Computed values

formula; space group; case; functional; remark; result; experimental value
1T-NbS2; P-3m1; -; PBEsol+DMFT; -; Sommerfeld parameter γ 5.337 mJ/(mol K²); NbS2 (phase not stated): Sommerfeld coefficient 10.71 mJ/(mol K²)
Ni2Ru2Ir5; P-1; -; r2SCAN; -; "ΔE_hull 56 meV per atom; atomisation energy per atom 6.37 eV atom⁻¹; DOS at the Fermi level 1.05 per eV per atom; unenhanced Sommerfeld coefficient γ 22.32 mJ/(mol K²); theoretical density 17.75 g cm⁻³; SOC-corrected formation energy 0.008 eV atom⁻¹"; -
Mg2InRu3Co6C3; C2/m; -; PBEsol+DMFT; -; Sommerfeld parameter γ 67.96 mJ/(mol K²); -
EuK4P2S8; Ibam, No. 72; -; r²SCAN+rVV10; -; "heat capacity at constant volume (50 K) 126 J/(mol K); heat capacity at constant volume (100 K) 224 J/(mol K); heat capacity at constant volume (200 K) 302 J/(mol K); heat capacity at constant volume (298 K) 334 J/(mol K); heat capacity at constant volume (600 K) 363 J/(mol K); heat capacity at constant volume (1000 K) 369 J/(mol K)"; -
Mn4Ga4Al3In; Imm2; -; PBEsol+DMFT; -; Sommerfeld parameter γ 116.32 mJ/(mol K²); -
Sr2CuO2F2; I4/mmm; -; PBEsol+DMFT; -; Sommerfeld parameter γ 3.577 mJ/(mol K²); -
Au4Ca3P2; C2/m, No. 12; -; r2SCAN; -; "ΔE_hull 15 meV per atom; atomisation energy per atom 3.88 eV atom⁻¹; DOS at the Fermi level 0.17 per eV per atom; unenhanced Sommerfeld coefficient γ 3.60 mJ/(mol K²); theoretical density 8.37 g cm⁻³; SOC-corrected formation energy -0.926 eV atom⁻¹"; -
VBO4; P2/c; -; r²SCAN+U, harmonic; -; "r2SCAN+U vibrational entropy S_vib at 298 K 86.4 J/(mol K); lowest phonon frequency at cell-doubling wave vectors (r2SCAN+U, negative if imaginary) 53 1/cm; r2SCAN+U top-to-bottom frequency ratio of the first phonon gap (1 if gapless) 1.33; r2SCAN+U maximum zone-center phonon frequency without the nonanalytic correction 1121 1/cm; frequency of the most unstable phonon mode from r²SCAN+U (negative, or 0 if all modes are stable) 0 1/cm; lowest optical phonon frequency at Γ from r2SCAN+U (negative if imaginary) 56 1/cm"; -
Zn2Mg5Sr; Immm, No. 71; -; r2SCAN; -; "ΔE_hull 0.0 meV per atom; atomisation energy per atom 1.79 eV atom⁻¹; DOS at the Fermi level 0.44 per eV per atom; unenhanced Sommerfeld coefficient γ 8.40 mJ/(mol K²); theoretical density 2.97 g cm⁻³"; -
NiCu2; I4/mmm; -2.4% uniaxial strain along [110]; PBEsol+DMFT; -; Sommerfeld parameter γ 6.504 mJ/(mol K²); -
Mn2TlS4; P2/m, No. 10; -; r²SCAN, harmonic, at constant volume; -; harmonic vibrational heat capacity at 298 K calculated with r2SCAN 161.7 J/(mol K); -
PtSmGe2; Immm, No. 71; -; r2SCAN; 4f levels left out; "ΔE_hull 0.0 meV per atom; DOS at the Fermi level 0.28 per eV per atom; unenhanced Sommerfeld coefficient γ 2.64 mJ/(mol K²); theoretical density 10.3 g cm⁻³; SOC-corrected formation energy -0.953 eV atom⁻¹"; -
pure Pd2Zn; -; -; r2SCAN; -; "(V_compound − V_elements)/V_elements -2.96 %; formation enthalpy -141.6 kJ/mol; E(compound) − E(competing phases) -25.2 kJ/mol; Young's modulus (Y) 145 GPa; bulk modulus (K) 165 GPa; shear modulus G 54 GPa"; -
Ir3S8; R-3, No. 148; -; r2SCAN; -; "phonon entropy at 50 K 13 J/(mol K); phonon entropy at 100 K 58 J/(mol K); phonon entropy at 200 K 164 J/(mol K); phonon entropy at 298 K 251 J/(mol K); phonon entropy at 600 K 427 J/(mol K); phonon entropy at 1000 K 563 J/(mol K)"; -
V2Cr2C3; Cmcm; double counting: fixed, bands: r2scan, kelvin: 600; r²SCAN+DMFT at 600 K with a fixed double counting; -; electronic heat capacity coefficient by DMFT 19.18 mJ/(mol K²); -
PdPtCu2; Fm-3m; -; r2SCAN; -; "ΔE_hull 20 meV per atom; atomisation energy per atom 4.53 eV atom⁻¹; DOS at the Fermi level 0.96 per eV per atom; unenhanced Sommerfeld coefficient γ 9.08 mJ/(mol K²); theoretical density 13.37 g cm⁻³; SOC-corrected formation energy -0.127 eV atom⁻¹"; -
ZnO-In2O3-Ga2O3 glass (23.5 mol% In2O3 and 10.7 mol% Ga2O3, balance ZnO); -; -; r²SCAN+rVV10; a learned potential made the glass; "vibrational entropy at 300 K 2.71 k_B per atom; E_ZPE 60.3 meV per atom"; -
Sn2La3Ge2; Immm, No. 71; -; r2SCAN; -; "ΔE_hull 78 meV per atom; atomisation energy per atom 4.53 eV atom⁻¹; DOS at the Fermi level 0.46 per eV per atom; unenhanced Sommerfeld coefficient γ 7.56 mJ/(mol K²); theoretical density 6.63 g cm⁻³; SOC-corrected formation energy -0.810 eV atom⁻¹"; -
CrZr4S4; I4/m, No. 87; -; PBEsol+DMFT; -; Sommerfeld parameter γ 11.655 mJ/(mol K²); -
ZrZn22; Fd-3m; -; r2SCAN; -; "ΔE_hull 7 meV per atom; atomisation energy per atom 1.73 eV atom⁻¹; DOS at the Fermi level 0.15 per eV per atom; unenhanced Sommerfeld coefficient γ 8.3 mJ/(mol K²); theoretical density 7.54 g cm⁻³"; -
molybdenum diarsenide (MoAs2); P63/mmc, No. 194; using the CrAs2 cell parameters; PBEsol+DMFT; -; Sommerfeld parameter γ 0.849 mJ/(mol K²); -
RuTmBa2O6; Fm-3m, No. 225; -; r2SCAN; -; "phonon entropy at 50 K 20 J/(mol K); phonon entropy at 100 K 72 J/(mol K); phonon entropy at 200 K 169 J/(mol K); phonon entropy at 298 K 245 J/(mol K); phonon entropy at 600 K 401 J/(mol K); phonon entropy at 1000 K 524 J/(mol K)"; -
scandium orthoaluminate perovskite (ScAlO3); -; -; first-order quasi-harmonic phonons in HSE06 (with r²SCAN's k-mesh correction); -; "coefficient of linear thermal expansion α_L at 300 K, averaged over directions (HSE06 hybrid functional) 7.3 ppm/K; mean linear thermal expansion coefficient from 300 to 1000 K calculated with HSE06 9.1 ppm/K; thermodynamic Grüneisen parameter at 300 K calculated with the HSE06 hybrid functional 1.53; isochoric temperature derivative of pressure at 300 K from the HSE06 hybrid functional 4.75 MPa/K; Reuss bound on the bulk modulus at 300 K calculated with the HSE06 hybrid functional 215.7 GPa; C_p(300 K) from HSE06 88.5 J/(mol K)"; linear thermal expansion coefficient 9 10⁻⁶/K (283 to 1373 K, high-temperature X-ray powder diffraction), bulk modulus 218 GPa (orthorhombic perovskite, 298 K)
PbAg2CaCl8; P2/m, No. 10; -; r²SCAN+rVV10; -; "ΔE_hull 67 meV per atom; atomisation energy per atom 3.13 eV atom⁻¹; DOS at the Fermi level 0.35 per eV per atom; unenhanced Sommerfeld coefficient γ 9.8 mJ/(mol K²); theoretical density 3.97 g cm⁻³; SOC-corrected formation energy -1.267 eV atom⁻¹"; -